DFT results

Compound; Space group; Case; Method; Remark; Result; measured
Si2N2O; Cmc21; -; HSE06+BSE; -; refractive index n at 589 nm with electron-hole interaction 1.869; refractive index 1.855 (sinoite, at 589 nm, greatest principal value)
rock-salt magnesium sulfide; -; -; PBE+D3; -; cell parameter a 5.155 Å; a = 5.2 Å (cubic, 298 K)
orthorhombic Au2 Se4 Sn1 Sr1; I222; -; r2SCAN+SOC; The undoped crystal's own electrons and holes change the coefficient by 10 μV/K or more up to 10¹⁸ per cm³ at 900 K, and the second set's often at heavier doping and lower temperature too. Those values hang on the gap, and on giving electrons and holes the same relaxation time. r2SCAN usually makes a gap too narrow. HSE06 gives these bands a gap of 1.28 eV; "undoped conductivity σ divided by scattering time τ at 600 K 0.00061 ×10¹⁸ per Ω m s; undoped conductivity σ divided by scattering time τ at 900 K 0.022 ×10¹⁸ per Ω m s"; -
TiV8Mo3; P3m1; -; r2SCAN; -; mean imaginary part of the interband dielectric function from 800 to 2500 nm 55; -
rhombohedral Bi1 O8 S2 Tl1; R-3; -; HSE06; -; "calculated lowest direct bandgap 5.57 eV; calculated band gap including spin-orbit coupling 4.35 eV; calculated direct band gap with SOC 4.35 eV"; -
monoclinic Au1 Cs1 Se3; C2/c; -; r2SCAN+rVV10; -; "G-modulus 7.9 GPa; E 20.7 GPa; Poisson's ratio ν 0.32; density ρ 6.07 g cm⁻³; B 18.3 GPa; universal elastic anisotropy index 4.5"; -
Cs2PbBr6; Fm-3m; -; r2SCAN+rVV10; -; "dNN(Pb–Br) 2.71 Å; dNN(Cs–Br) 3.84 Å"; -
tetragonal K1 Nb4 O6; P4/mmm; -; r2SCAN; -; volume 12.9 Å³ per atom; volume 12.86 Å³/atom (diffraction)
monoclinic Bi2 P2 Pd7 Sr1; C2/m; -; r2SCAN; -; "optical absorption per unit volume of a small spherical particle in water between 400 and 700 nm 19 μm²/μm³; optical absorption per unit volume of a small spherical particle in water between 700 and 1350 nm 6.7 μm²/μm³"; -
tetragonal Al5 Co1 Ni4; P4/mmm; -; SevenNet-0 (machine-learned potential); -; "single-crystal elastic constant C44 73.89 GPa; Poisson's ratio (Hill) 0.380; polycrystalline P-wave velocity 6.239 km s⁻¹; polycrystalline shear wave velocity 2.741 km s⁻¹; Debye temperature from elastic constants 403.1 K"; -
monoclinic Bi1 Cr1 Se2; P2₁/m; -; r2SCAN+rVV10; -; "Vzz(Bi) 58.6 ×10²¹ V/m²; quadrupole asymmetry parameter for bismuth 0.01; magnitude of the Bi quadrupole coupling constant 598 MHz; highest nuclear quadrupole resonance frequency of bismuth 99.6 MHz; Vzz(Cr) 0.69 ×10²¹ V/m²; quadrupole asymmetry parameter for chromium 0.50"; -
rhombohedral bismuth oxide; R3; -; DD-r2SCANH with spin-orbit coupling; -; calculated Eg 3.54 eV; Bi2O3 (α): band gap 2.85 eV (indirect)
orthorhombic Ca1 Cd1 K2 P2; Ibam; -; r2SCAN+rVV10; -; "distance to the convex hull 0.0 meV per atom; cohesive energy (E_coh) 2.82 eV per atom; density ρ 2.91 g cm⁻³"; -
Nb14AlSn; P4/mmm; -; r2SCAN; -; N(EF) including spin-orbit coupling 0.98 per eV per atom; -
tetragonal Ce1 Fe9 Si4; I4/mcm; -; r2SCAN; -; "Vzz(Si) -2.04 ×10²¹ V/m²; quadrupole asymmetry parameter for silicon 0.56"; -
cubic SiC₂N₄ (110)/cubic BeS (110) interface; -; -; r2SCAN+rVV10; -; "work of separation 0.82 J m⁻²; shortest distance across the interface 1.58 Å; dipole potential step across the interface -0.10 eV"; -
ZrNbC2; R3m; -; RPA@r2SCAN; -; E_f -0.57 eV per atom; -
α-BaHf(PO₄)₂; -; vacant O site, 4i site at (0.31, 0, 0.9), under the growth conditions most favorable for the defect; r2SCAN with HSE06 band edges; further charges may be stable; E_form (EF at midgap) 1.00 eV; -
monoclinic Ag1 S3 Ta1; P2₁/m; -; r2SCAN+rVV10; -; "in-plane electron mass 0.34 mₑ; electron DOS mass mde 0.82 mₑ; effective DOS Nc (T = 300 K) 1.9e+19 cm^-3; energy distance from the lowest conduction band to the next 0.48 eV; mh* 0.35 mₑ; mh* (∥ layers) 0.24 mₑ"; -
rhombohedral Al2 As1 In4 P3 Sb2; R3; (10-10)-plane biaxial strain: -2.25%; vdW-DF2; -; volume 29.2 Å³ per atom; -
Cs2YPuSe4; P2/m; -; r2SCAN+rVV10; -; saturation magnetization 0.22 T; -
AgCdInSe3; Cm; -; r2SCAN+rVV10; -; volume 27.9 Å³ per atom; -
L12 Ni₃Fe; Pm-3m; -; r2SCAN; -; volume 10.8 Å³ per atom; volume 11.14 Å³/atom (diffraction)
fluckite (CaMn(HAsO₄)₂·2H₂O); -; -; r2SCAN+U+rVV10 and HSE06; -; static εr 6.5; -